DFT results

Sr4MnRe2O12 in No. 166
functional: HSE06
calculated minimum direct band gap: 1.54 eV
calculated band gap with SOC: 1.48 eV

Zr3MoAl2N2 in No. 156, Hf_{Zr} (site 1 of 3), 1 of 12 replaced
functional: HSE06
DOS within ~0.4 eV of E_F: 0.335 states/eV per atom

NaGdCu2F8 in I422
functional: r2SCAN
convex hull distance ΔE_hull: 0.0 meV per atom
atomisation energy per atom: 4.56 eV per atom
density: 5.08 g/cm^3

BaTiSi3O9 (0001) (P-6c2) on PbS (110) (Fm-3m)
functional: r2SCAN+rVV10
minimum distance across the interface d_min: 2.08 angstrom
dipole-induced potential shift at the interface: 0.505 eV

TaNiSi2 in Cmcm, on the lattice of ZrNiSi2
functional: optB86b-vdW
DOS within ~0.2 eV of E_F: 0.476 states/eV per atom

Mg3SeS2 in No. 71
functional: r2SCAN
single-crystal elastic constant C44: 55.3 GPa
single-crystal elastic constant C55: 49.0 GPa
single-crystal elastic constant C66: 55.7 GPa

TiGe2 (010) (Fddd) on MoSi2 (110) (I4/mmm)
functional: r2SCAN+rVV10
work of separation W_sep: 2.59 J m-2
minimum distance across the interface d_min: 2.40 angstrom
contact potential difference V_CPD: 0.45 eV

Rb2SnO2 in P212121
functional: r2SCAN
electron effective mass along a: 0.96 m₀
conduction-band effective mass along b: 1.3 m₀
electron effective mass along the c axis: 5.4 m₀

La3Mg2Pt3In in Amm2
functional: r2SCAN
lightness (L*): 78
CIELAB red-green coordinate a*: -1
b* value: 13
chroma (C*_ab): 13

YCo2In in No. 194
functional: BEEF-vdW
mean atomic volume: 18 Å^3/atom

Li5CuS3 in I-4m2
functional: HSE06
magnetic moment: 0.0 μ_B/atom

Ta3Mn2Rh in No. 123
functional: r2SCAN
DOS at E_F with SOC: 0.59 per eV per atom
binding energy per atom relative to free atoms (SOC included): 5.90 eV per atom

TiV6Al2 in C2/m
functional: r2SCAN
DOS at E_F: 0.53 per eV per atom

LaLu15O16Se8 in No. 8
functional: r2SCANh
formation energy per atom: -3.4 eV per atom

o-terbium manganite, evaluated at temperature T = 300 K
functional: r2SCAN+U
median mean free path of heat-carrying phonons: 38 nm
median speed of heat-carrying phonons: 2.9 km/s
median τ of heat-carrying phonons: 12 ps

TaTiRu10 in No. 44
functional: r2SCAN
formation energy per atom: -0.1 eV per atom

potassium hexafluororhenate(IV) (K2ReF6) in No. 164
functional: r2SCAN
bulk/shear modulus ratio: 2.03
longitudinal wave velocity: 3.45 km/s
shear-wave speed c_s: 1.88 km/s
average sound velocity: 2.10 km/s
T_Debye: 253 K
theoretical minimum κ_L: 0.66 W/m·K

RuIn2 in Fddd
functional: PET-OMAD-S (machine-learned potential)
remark: without LO-TO splitting
highest-frequency Γ mode without LO–TO splitting: 223 cm-1

(110) LiNbIrAl surface in No. 216, slab thickness = 8.6 Å
functional: r2SCAN
mean distance to the closest neighbouring atom: 2.567 angstrom
distance between the top and bottom atomic planes of the slab: 8.937 angstrom
minimum distance between any two atoms: 2.479 angstrom

La8Au2Al in No. 44
functional: r2SCAN
DOS at E_F: 0.97 per eV per atom

Er2Mo2C3 in No. 12
functional: r2SCAN
DOS at E_F: 0.22 per eV per atom

Ba2Zn2Sb2O in No. 194
functional: r2SCAN+rVV10
average self-force constant of Ba: 80 N/m
average self-force constant of Zn: 88 N/m
average self-force constant of Sb: 99 N/m
average self-force constant of O: 107 N/m

HfTaN in No. 156
functional: Meep, on r2SCAN
extinction ratio of the wire grid at 365 nm: 28.3 dB
wire-grid polarizer transmittance at 365 nm: 65 %

barium hafnium sulfide (BaHfS3) in No. 62, n-type carriers
functional: r2SCAN + spin-orbit coupling
S (900 K, doping 1e+18 cm⁻³): -668 μV/K
S (900 K, doping 1e+19 cm⁻³): -470 μV/K
S (900 K, doping 1e+20 cm⁻³): -280 μV/K
S (900 K, doping 1e+21 cm⁻³): -108 μV/K

Mn6FeIr in No. 123
functional: r2SCAN
ε_2 at 0.5 eV excluding the intraband (Drude) term: 29
ε_2 at 0.75 eV excluding the intraband (Drude) term: 27
ε_2 at 1 eV excluding the intraband (Drude) term: 29
ε_2 at 1.25 eV excluding the intraband (Drude) term: 34
ε_2 at 1.5 eV excluding the intraband (Drude) term: 37
ε_2 at 2 eV excluding the intraband (Drude) term: 30

YSc2S3 in No. 71
functional: r2SCAN
ħω_p (intraband, unscreened): 5.97 eV
minimum unscreened plasma energy over polarizations: 5.37 eV
ħω of the lowest plasmon: 2.86 eV
above-plasmon transparency window width: 0.00 eV
−ε′/ε″ (633 nm): 2.7
absorptance averaged over the solar spectrum in the opaque limit: 27 %

C17H15NO5 in No. 2
functional: r2SCAN+rVV10
calculated electronic band gap: 2.6 eV

SrCaMgSbAs in No. 36
functional: r2SCAN+rVV10 shifted to the HSE06 gap
calculated absorption onset relative to the band gap: 0.58 eV
E_onset (direct absorption, α = 10/μm): 2.63 eV
direct optical absorption coefficient α at λ = 589 nm: 0.49 per μm
ideal solar cell efficiency for a 0.5 μm thick absorber with direct absorption only: 13.2 %

CaAu8In3 in No. 160
functional: r2SCAN
real relative permittivity (n² − k²) at 633 nm: -9.9
ε_2 at 633 nm: 16

Ta3N5 in Cmcm
functional: r2SCAN-L
remark: without LO-TO splitting
highest-frequency Γ mode without LO–TO splitting: 882 cm-1
lab value: Ta3N5 (orthorhombic Ta3N5, Cmcm): highest zone-centre phonon = 910 cm⁻¹ (film, 300 K, Raman spectroscopy)

CaMnO(AsO4) in P212121
functional: r2SCAN+U
spin splitting between the valence band edges: 1.11 eV
conduction band edge splitting ΔE_c between spin channels: 1.24 eV

Ba5As3H in No. 193
functional: HSE06
calculated electronic band gap: 1.1 eV